Calculated properties

C₁₆H₂₄Cl₂N₂O₄ in P1̄, -2% biaxial strain parallel to (001) by HISS -> calculated bandgap 2.96 eV
AmHf(BO3)2 in R-3c by r2SCAN -> EFG Vzz (Hf) -3.51 ×10²¹ V/m², EFG asymmetry parameter η at the Hf site 0.00, Hf quadrupolar coupling magnitude 286 MHz, highest ν_NQR(Hf) 61.4 MHz, EFG Vzz (B) 2.71 ×10²¹ V/m², EFG asymmetry parameter η at the B site 0.00
intermetallic WFe₂ in Fd3̄m by r2SCAN -> interband contribution to ε2 at 0.5 eV 52, interband contribution to ε2 at 0.75 eV 59, interband contribution to ε2 at 1 eV 47, interband contribution to ε2 at 1.25 eV 33, interband contribution to ε2 at 1.5 eV 30, interband contribution to ε2 at 2 eV 32
silver indium aluminum oxide (Ag₂InAlO₄) in P3̄m1, oxygen vacancy (VO), 2d site at (1/3, 2/3, 0.09) by r²SCAN with HSE06 band edges (remark: further charges may be stable) -> N_unpaired (q = +1) 1, N_unpaired (q = 0) 0.00
C₄H₈Cl₂GeO₂ in C2/c, n-type conduction by HSE06 + spin-orbit coupling -> S (900 K, doping 1e+18 cm⁻³) -755 μV/K, S (900 K, doping 1e+19 cm⁻³) -556 μV/K, S (900 K, doping 1e+20 cm⁻³) -359 μV/K, S (900 K, doping 1e+21 cm⁻³) -168 μV/K
Ti2Au6In in C2/m by r2SCAN -> Re εr at 633 nm wavelength 4.1, Im(ε) at 633 nm 24
B19′ TiNi, +1% uniaxial strain parallel to [100] by PET-OMAD-S (machine-learned potential) -> lowest q = 0 optical phonon frequency ν_opt (minus sign if imaginary) 148.9 cm^-1
intermetallic Sr₂RhPd₄Sn₃ in P4̄m2 by r2SCAN -> reflectance (λ = 450 nm) 47 %, reflectance (λ = 550 nm) 58 %, reflectance (λ = 633 nm) 63 %, reflectance (λ = 650 nm) 63 %
intermetallic CaRhPtGa₂ in I4̄m2 by r2SCAN -> Re εr at 633 nm wavelength -3.4, Im(ε) at 633 nm 20
intermetallic TiRh₂Cd in P4/mmm by r2SCAN -> interband contribution to ε2 at 0.5 eV 45, interband contribution to ε2 at 0.75 eV 45, interband contribution to ε2 at 1 eV 38, interband contribution to ε2 at 1.25 eV 35, interband contribution to ε2 at 1.5 eV 34, interband contribution to ε2 at 2 eV 23
LaTeS in P4/nmm by r²SCAN+rVV10 -> ħω_p (intraband, unscreened) 5.35 eV, smallest principal Drude plasma energy ħω_p 1.28 eV, ħω of the lowest plasmon 11.22 eV, opaque-surface solar absorptance α_sol 49 %, width of the hyperbolic frequency range 1.51 eV
Ta3NbSe2 in P4mm by vdW-DF-cx -> formation energy -0.51 eV atom⁻¹
intermetallic Zr₈Co₂NiPd in P422 by r2SCAN -> length of lattice vector a 6.444 Å, lattice parameter c 5.404 Å, calculated density 7.494 g/cm³, nearest-neighbor distance averaged over all atoms 2.708 Å
ZnAuAg₂Mg₂Sc₂ in P4̄m2, (0 0 1) facet, top layer ScMg, then AgAu by r2SCAN -> vacuum work function 3.28 eV
Sc2CrAl3 in P63/mmc by r2SCAN -> interband contribution to ε2 at 0.5 eV 21, interband contribution to ε2 at 0.75 eV 37, interband contribution to ε2 at 1 eV 42, interband contribution to ε2 at 1.25 eV 36, interband contribution to ε2 at 1.5 eV 30, interband contribution to ε2 at 2 eV 22
yttrium silver sulfide (YAgS₂) in P2₁2₁2₁, using the YAgSe₂ cell parameters by DD-r²SCANH -> calculated lowest direct bandgap 3.554 eV
GaHCl2 in C2/c by r²SCAN+rVV10 -> hole mass 2° off [101] 4.0 m_e, m*h,b 6.1 m_e, hole mass 27° off [101̄] 7.2 m_e
intermetallic CaCu₂Al₃ in Cmcm by r2SCAN -> Cu quadrupolar coupling magnitude 11.8 MHz, highest ν_NQR(Cu) 6.03 MHz
SrAuCd in Pnma by r2SCAN -> nearest-neighbour Au–Cd distance 2.90 Å, nearest-neighbour Sr–Au distance 3.24 Å
TmOBr in R3̄m, temperature: 300 by Boltzmann equation in r²SCAN+D4 -> average κL at 300 K (BTE, r2SCAN) 11.68 W m⁻¹ K⁻¹, mean fractional phonon linewidth ⟨Γ/ω⟩ at T = 300 K from vdW-corrected r²SCAN 1.0 %, relative coherence contribution to the lattice thermal conductivity at 300 K (BTE, r2SCAN) 1.00 %
hafnium niobium nitride (Hf₅NbN₆) in P6̄m2, neutral hydrogen interstitial defect (Hᵢ), 48 atoms per supercell by HSEsol -> DOS near EF (about ±0.4 eV) 0.183 states/eV per atom
WMoCr4 in F-43m by r2SCAN -> CIELAB lightness L* 83, a* coordinate in CIELAB color space 0.00, CIE 1976 b* coordinate 1, metric chroma C*ab 1
intermetallic MgMn₂Ni₉ in P4/mmm by r2SCAN -> interband contribution to ε2 at 0.5 eV 48, interband contribution to ε2 at 0.75 eV 46, interband contribution to ε2 at 1 eV 37, interband contribution to ε2 at 1.25 eV 34, interband contribution to ε2 at 1.5 eV 23, interband contribution to ε2 at 2 eV 31
Mg5IrPd4 in P4/mmm by r2SCAN -> calculated bandgap 0.00 eV
cubic yttrium oxide, vacancy–nitrogen defect pair (VY–NO) by PBE0 (remark: N_O–v_Y(-4) may not be converged) -> (4-/3-) defect level above the top of the valence band 4.48 eV
gamma-TaNO, +2.4% biaxial strain parallel to (100) by PBEsol (remark: without LO-TO splitting) -> ω_max(Γ) 940 cm^-1 [measured: unstrained TaNO (P21/c): highest zone-centre phonon = 835 cm⁻¹ (powder, Raman at ambient conditions)]
intermetallic BaMg₆Au₄ in P6̄m2 by r2SCAN (remark: metallic, and in good metals electrons carry most of the heat) -> K/μ 2.77, compressional wave velocity 3.51 km/s, vt 1.73 km/s, mean sound speed 1.94 km/s, Debye characteristic temperature 208 K, minimum phonon thermal conductivity 0.50 W m⁻¹ K⁻¹
Pm3̄n Mo₃Si(100)/Fm3̄m Ni(100) stack by r²SCAN+rVV10 -> interfacial work of separation 5.09 J m⁻², minimum distance across the interface d_min 2.29 Å, contact potential difference V_CPD -0.35 eV
TiK₂HF₇ in P2₁/m, positive charge carriers (holes) by HSE06 + spin-orbit coupling (remark: The holes are so heavy that they may hop rather than move in bands, which the calculation assumes) -> S (600 K, doping 1e+18 cm⁻³) 881 μV/K, S (600 K, doping 1e+19 cm⁻³) 683 μV/K, S (600 K, doping 1e+20 cm⁻³) 484 μV/K, S (600 K, doping 1e+21 cm⁻³) 284 μV/K
barium chromium arsenide (Ba₄CrAs₄) in P4₂/nmc by r²SCAN+rVV10 shifted to the HSE06 gap -> calculated onset energy in excess of the band gap Eg 0.25 eV, direct absorption onset at α = 10 μm⁻¹ 1.17 eV, 589 nm absorption coefficient due to k-conserving transitions 18 per μm, photovoltaic efficiency limit of a 0.5 μm film from direct optical transitions 15.7 %
intermetallic V₃Pd in Cmmm by SevenNet-l3i5 (machine-learned potential) -> lowest q = 0 optical phonon frequency ν_opt (minus sign if imaginary) 37.78 cm^-1
Sn₄AsTeSe₂ in P2/m by r²SCAN+rVV10 -> single-crystal elastic constant C44 42.1 GPa, single-crystal elastic constant C55 39.8 GPa, single-crystal elastic constant C66 28.8 GPa, single-crystal elastic constant C15 -16.8 GPa, single-crystal elastic constant C25 18.1 GPa, single-crystal elastic constant C35 -0.2 GPa